First-principles data

| crystal | space group | theory | remark | result | observed |
|---|---|---|---|---|---|
| Rh2MnPb | Fm-3m | r2SCAN+rVV10 | - | largest site-resolved magnetic moment 4.05 μB; Js 0.92 T; absolute value of the spin polarization at EF 57 %; energy gain of the FM state over the most stable alternative spin configuration 109 meV per magnetic atom | saturation moment per atom = 1.03 μB (saturation magnetisation) |
| CaMn2C2 | I4/mmm | r2SCAN meta-GGA | - | largest site-resolved magnetic moment 1.90 μB; Js 0.00 T; absolute value of the spin polarization at EF 0.0 %; energy gain of the FM state over the most stable alternative spin configuration -7.8 meV per magnetic atom | - |
| Fe2O3 | P3_121 | GGA-PBE | - | largest site-resolved magnetic moment 3.02 μB; Js 0.00 T; energy gain of the FM state over the most stable alternative spin configuration -639 meV per magnetic atom | Fe2O3 (maghemite (γ)): saturation magnetisation = 0.5 T; Fe2O3 (α, corundum, R-3c): ordered moment = 5 μB (for Fe, approximate, neutron diffraction) |
| V2SiO4 | Fd-3m | GGA-PBE | - | largest site-resolved magnetic moment 1.78 μB; Js 0.00 T; energy gain of the FM state over the most stable alternative spin configuration -332 meV per magnetic atom | - |
| Cs5GdSe4 | P-4m2 | GGA-PBE | - | largest site-resolved magnetic moment 6.93 μB; Js 0.16 T; energy gain of the FM state over the most stable alternative spin configuration 0.0 meV per magnetic atom | - |
| MnFeO3 | R-3 | r2SCAN+U | the magnetic order is undecided | largest site-resolved magnetic moment 3.95 μB; Js 0.00 T; energy gain of the FM state over the most stable alternative spin configuration -114 meV per magnetic atom | - |
| rhombohedral BiFeO3 | R3c | r2SCAN meta-GGA | - | largest site-resolved magnetic moment 3.75 μB; Js 0.00 T; energy gain of the FM state over the most stable alternative spin configuration -280 meV per magnetic atom | ordered moment = 4.11 μB (rhombohedrally distorted perovskite, single crystal, for Fe); BiFeO3 (rhombohedral, R3c): saturation magnetisation = 0.00616 T (film, weak ferromagnetism, from M-H loop) |
| YUO4 | P4/mmm | r2SCAN meta-GGA | the magnetic order is undecided | largest site-resolved magnetic moment 0.96 μB; Js 0.15 T; absolute value of the spin polarization at EF 100 %; energy gain of the FM state over the most stable alternative spin configuration 0.0 meV per magnetic atom | - |
| MnInF3 | Pm-3m | r2SCAN+U | - | largest site-resolved magnetic moment 4.26 μB; Js 0.00 T; energy gain of the FM state over the most stable alternative spin configuration -26 meV per magnetic atom | - |
| CdNi3Mn6F20 | P2 | r2SCAN+U | the magnetic order is undecided | largest site-resolved magnetic moment 4.27 μB; Js 0.75 T; energy gain of the FM state over the most stable alternative spin configuration -22.3 meV per magnetic atom | - |
| K2CoO3 | Cmcm | r2SCAN meta-GGA | - | largest site-resolved magnetic moment 2.79 μB; Js 0.00 T; energy gain of the FM state over the most stable alternative spin configuration -336.4 meV per magnetic atom | - |
| LiPdF2 | P6_3/mmc | r2SCAN meta-GGA | the magnetic order is undecided | largest site-resolved magnetic moment 0.08 μB; Js 0.00 T; absolute value of the spin polarization at EF 0.0 %; energy gain of the FM state over the most stable alternative spin configuration -1 meV per magnetic atom | - |
| GdYAl4 | F-43m | r2SCAN meta-GGA | - | largest site-resolved magnetic moment 7.35 μB; Js 0.75 T; absolute value of the spin polarization at EF 26 %; energy gain of the FM state over the most stable alternative spin configuration 32 meV per magnetic atom | - |
| ThUAu4 | P6/mmm | r2SCAN meta-GGA | - | largest site-resolved magnetic moment 2.52 μB; Js 0.00 T; absolute value of the spin polarization at EF 0.0 %; energy gain of the FM state over the most stable alternative spin configuration -51 meV per magnetic atom | - |
| BaGd2Se4 | Fd-3m | r2SCAN meta-GGA | - | largest site-resolved magnetic moment 6.99 μB; Js 0.00 T; energy gain of the FM state over the most stable alternative spin configuration -2 meV per magnetic atom | - |
| Heusler Co2HfSn | Fm-3m | r2SCAN meta-GGA | - | largest site-resolved magnetic moment 1.23 μB; Js 0.39 T; absolute value of the spin polarization at EF 100 %; energy gain of the FM state over the most stable alternative spin configuration 126 meV per magnetic atom | saturation moment per atom = 0.388 μB (L2_1) |
| FeZn | P4/mmm | r2SCAN meta-GGA | - | largest site-resolved magnetic moment 2.73 μB; Js 1.17 T; absolute value of the spin polarization at EF 38 %; energy gain of the FM state over the most stable alternative spin configuration 49 meV per magnetic atom | - |
| RbUO3 | Pm-3m | r2SCAN+U | - | largest site-resolved magnetic moment 0.94 μB; Js 0.00 T; energy gain of the FM state over the most stable alternative spin configuration -16 meV per magnetic atom | ordered moment = 0.2 μB (for U, roughly, at a low temperature, by neutron diffraction, on a powder) |
| K2MoBr6 | P4/mnc | r2SCAN+rVV10 | - | largest site-resolved magnetic moment 1.48 μB; Js 0.00 T; energy gain of the FM state over the most stable alternative spin configuration -7 meV per magnetic atom | - |
| CsCr5Te6Se2 | C2/m | GGA-PBE | - | largest site-resolved magnetic moment 2.90 μB; Js 0.09 T; energy gain of the FM state over the most stable alternative spin configuration -8 meV per magnetic atom | - |
| Cs2HgMnCl6 | Fm-3m | r2SCAN meta-GGA | - | largest site-resolved magnetic moment 4.37 μB; Js 0.00 T; energy gain of the FM state over the most stable alternative spin configuration -36 meV per magnetic atom | - |
| Co6NiRh | Fm-3m | r2SCAN meta-GGA | - | largest site-resolved magnetic moment 2.05 μB; Js 1.68 T; absolute value of the spin polarization at EF 55 %; energy gain of the FM state over the most stable alternative spin configuration 124 meV per magnetic atom | - |
| LiTi2V2O6 | R-3 | r2SCAN meta-GGA | the magnetic order is undecided | largest site-resolved magnetic moment 1.91 μB; Js 0.00 T | - |
| YSc3Cu2 | P4/mmm | r2SCAN meta-GGA | - | largest site-resolved magnetic moment 0.15 μB; Js 0.05 T; absolute value of the spin polarization at EF 9 % | - |
| FeSbAs | Pmn2_1 | r2SCAN meta-GGA | the magnetic order is undecided | largest site-resolved magnetic moment 1.71 μB; absolute value of the spin polarization at EF 0.0 % | - |
| LiV2O5 | Cm | r2SCAN+U | - | largest site-resolved magnetic moment 0.65 μB; Js 0.12 T; energy gain of the FM state over the most stable alternative spin configuration 457 meV per magnetic atom | - |
| spinel Ni2CoO4 | Fd-3m | r2SCAN meta-GGA | - | largest site-resolved magnetic moment 2.69 μB; Js 0.17 T; absolute value of the spin polarization at EF 100 %; energy gain of the FM state over the most stable alternative spin configuration -236 meV per magnetic atom | - |
| Ta2CrCo3Sb3 | Imm2 | GGA-PBE | - | largest site-resolved magnetic moment 3.31 μB; Js 0.30 T; absolute value of the spin polarization at EF 100 %; energy gain of the FM state over the most stable alternative spin configuration 11 meV per magnetic atom | - |
| La3Yb | I4/mmm | r2SCAN meta-GGA | - | largest site-resolved magnetic moment 0.30 μB; Js 0.00 T; absolute value of the spin polarization at EF 0.0 %; energy gain of the FM state over the most stable alternative spin configuration -4 meV per magnetic atom | - |
| KEuGe2O6 | P4/mmm | r2SCAN meta-GGA | the magnetic order is undecided | largest site-resolved magnetic moment 6.07 μB; Js 0.65 T; energy gain of the FM state over the most stable alternative spin configuration 0.0 meV per magnetic atom | - |
| CaNb3O6 | Immm | r2SCAN meta-GGA | - | largest site-resolved magnetic moment 0.18 μB; Js 0.00 T; energy gain of the FM state over the most stable alternative spin configuration -9 meV per magnetic atom | - |
| Rb2V2HCl5 | Amm2 | r2SCAN+U+rVV10 | - | largest site-resolved magnetic moment 2.42 μB; Js 0.00 T | - |